First-principles data

| formula | symmetry | system | lab value | theory | remark | result |
|---|---|---|---|---|---|---|
| V₂BaCl₆ | P3̄1m, trigonal | - | - | r²SCAN+U+rVV10 | - | N_v at room temperature 1.6e+21 per cm³; splitting between the top valence band and the next same-spin band 0.00 eV; ΔE to VB top of opposite spin 2.58 eV |
| K2GaNpCl6 | R3 | - | - | r²SCAN+U | - | μ_0M_s 0.14 T |
| Al₂Sr₃N₄ | C2/c, monoclinic | - | Al2Sr3N4 (orthorhombic): density = 4.38 g/cm³ (single crystal, calculated from lattice parameters) | r2SCAN | - | ΔE_hull 49 meV/atom; energy of cohesion 4.69 eV atom⁻¹; density 4.52 g/cm^3 |
| Bi₆CdO₂₀P₄ | P1̄, triclinic | - | - | r2SCAN | - | ΔH_f -1.9 eV atom⁻¹ |
| In₄BeZn₂Te₉ | C2, monoclinic | (111̄)-oriented surface | - | r²SCAN+rVV10 | - | γ_surf 0.5 J m⁻² |
| NpPaNaSe₄ | Imma, orthorhombic | - | - | r²SCAN+rVV10 | - | Pa magnetic moment 1.01 μ_B; Np magnetic moment 3.71 μ_B |
| NiYC₂ | Amm2, orthorhombic | - | NiYC2 (Cm): Debye temperature = 582 K (calorimetric, relaxation calorimetry) | r2SCAN | - | longitudinal sound speed c_l 7.20 km s⁻¹; transverse acoustic velocity 4.21 km s⁻¹; Θ_D 600 K |
| WTiB | Cmcm, orthorhombic | - | - | r2SCAN | - | density 10.95 g/cm^3; decomposition energy ΔE_d (compound minus competing phases) 7 meV/atom; energy of cohesion 6.89 eV atom⁻¹; DOS(E_F) 0.45 per eV per atom |
| TaGaBa₄O₈ | Cmmm, orthorhombic | - | - | BEEF-vdW | - | ΔH_f -2.8 eV atom⁻¹ |
| Pt₃Fe₃Nb₂ | Pmmm, orthorhombic | - | - | PBEsol | - | net magnetization 0.4 μB/atom |
| a-Se-Ge-Si-As (32 at.% Ge, 14 at.% Si and 11 at.% As, balance Se) | - | - | - | r²SCAN+D3 | a learned potential made the glass | calculated bandgap without tail states 1.393 eV |
| corundum (aluminium oxide) | - | As atom occupying an Al lattice site (As_Al), under the most favorable growth conditions for the defect | - | r²SCAN with HSE06 band edges | - | formation energy with the Fermi level at midgap 3.07 eV |
| GaZnIr₂Co₂Ti₂ | P4̄m2, tetragonal | - | - | r2SCAN | - | d ln μ/d ln V of the magnetic moment μ 1.74; K 204 GPa |
| 1T-TiSe2 | P-3m1 | +1.5% uniaxial strain along [1-100] | unstrained TiSe2 (P-3m1): refractive index = 5.92 | r²SCAN+D3(BJ) | - | power reflection coefficient at 589 nm 40.32 %; refractive index at a wavelength of 589 nm 2.085; extinction coefficient κ (λ = 589 nm) 2.111; refractive index at a wavelength of 193 nm 1.022; extinction coefficient κ (λ = 193 nm) 1.626 |
| PbMgSi2O6 | C2/c | - | - | r²SCAN shifted to the HSE06 gap | - | direct absorption edge (α = 1 μm⁻¹) 5.20 eV; calculated absorption onset energy minus bandgap 0.04 eV; direct absorption edge (α = 10 μm⁻¹) 5.86 eV; direct optical absorption coefficient α at λ = 589 nm 0.00 per μm; theoretical maximum power conversion efficiency of a 0.5 μm thick solar cell from direct absorption 0.0 % |
| AlBaAsPO₈ | P3m1, trigonal | +5.4% shear, axes [11̄00] and [0001] | - | r2SCAN | - | calculated energy band gap 0.0 eV |